DFT results

cubic Zn₂Ge₃O₈ in P4₃32 | r2SCAN | volume at 300 K 10.77 Å³/atom | density at 300 K 5.65 g/cm³ | static bulk modulus 163 GPa | bulk modulus at 0 K 159 GPa | bulk modulus at 300 K 158 GPa | heat capacity at constant pressure at 300 K 234 J/(mol K); vs measured: volume 10.65 Å³/atom (diffraction), density 5.72 g/cm³ (ordered spinel, X-ray density)
tetragonal NbWAl₆ in P4/mmm | r2SCAN | energy above hull 33 meV/atom | cohesive energy 4.80 eV/atom | states at Fermi level 0.38 per eV per atom | unenhanced Sommerfeld coefficient 7.12 mJ/(mol K²) | density 5.95 g/cm³ | formation energy with spin-orbit coupling -0.297 eV/atom
orthorhombic La₄CoInSn in Cmcm | r2SCAN | energy above hull 96 meV/atom | cohesive energy 4.18 eV/atom | states at Fermi level 0.75 per eV per atom | unenhanced Sommerfeld coefficient 12.32 mJ/(mol K²) | density 6.32 g/cm³ | formation energy with spin-orbit coupling -0.454 eV/atom
BaCaIr2N2 in P-4m2 | r2SCAN | energy above hull 7 meV/atom | cohesive energy 5.38 eV/atom | states at Fermi level 0.28 per eV per atom | unenhanced Sommerfeld coefficient 3.96 mJ/(mol K²) | density 8.81 g/cm³ | formation energy with spin-orbit coupling -0.711 eV/atom
Ag3Ga2AlSe6 in I-4 | r2SCAN | isochoric heat capacity (50 K) 121 J/(mol K) | isochoric heat capacity (100 K) 205 J/(mol K) | isochoric heat capacity (200 K) 265 J/(mol K) | isochoric heat capacity (298 K) 283 J/(mol K) | isochoric heat capacity (600 K) 295 J/(mol K) | isochoric heat capacity (1000 K) 298 J/(mol K)
half-Heusler TiIrAs | r2SCAN | isochoric heat capacity (50 K) 15.0 J/(mol K) | isochoric heat capacity (100 K) 40.5 J/(mol K) | isochoric heat capacity (200 K) 62.4 J/(mol K) | isochoric heat capacity (298 K) 68.7 J/(mol K) | isochoric heat capacity (600 K) 73.2 J/(mol K) | isochoric heat capacity (1000 K) 74.4 J/(mol K)
tetragonal Sr₂PdCu₄Sb₃ in P4̄m2 | r2SCAN | energy above hull 65 meV/atom | cohesive energy 3.62 eV/atom | states at Fermi level 0.23 per eV per atom | unenhanced Sommerfeld coefficient 5.5 mJ/(mol K²) | density 7.12 g/cm³ | formation energy with spin-orbit coupling -0.523 eV/atom
Mg(HSO4)2 in P21/c | r2SCAN | vibrational entropy (50 K) 16 J/(mol K) | vibrational entropy (100 K) 55 J/(mol K) | vibrational entropy (200 K) 130 J/(mol K) | vibrational entropy (298 K) 195 J/(mol K) | vibrational entropy (600 K) 350 J/(mol K) | vibrational entropy (1000 K) 489 J/(mol K)
W2Pt4Ni3 in C2/m, (001) surface, 15.1 Å film | PBEsol+DMFT | electronic heat capacity coefficient γ 14.841 mJ/(mol K²)
PtNi6Au in P4/mmm | PBEsol+DMFT | electronic heat capacity coefficient γ 101.60 mJ/(mol K²)
monoclinic Mg₅NiO₆ in C2/m | r2SCAN+U | vibrational entropy (50 K) 2 J/(mol K) | vibrational entropy (100 K) 19 J/(mol K) | vibrational entropy (200 K) 92 J/(mol K) | vibrational entropy (298 K) 170 J/(mol K) | vibrational entropy (600 K) 348 J/(mol K) | vibrational entropy (1000 K) 493 J/(mol K)
Y5AlTe4 in I4/m | r2SCAN+rVV10 | energy above hull 13 meV/atom | cohesive energy 4.91 eV/atom | states at Fermi level 0.36 per eV per atom | unenhanced Sommerfeld coefficient 8.5 mJ/(mol K²) | density 5.65 g/cm³ | formation energy with spin-orbit coupling -1.360 eV/atom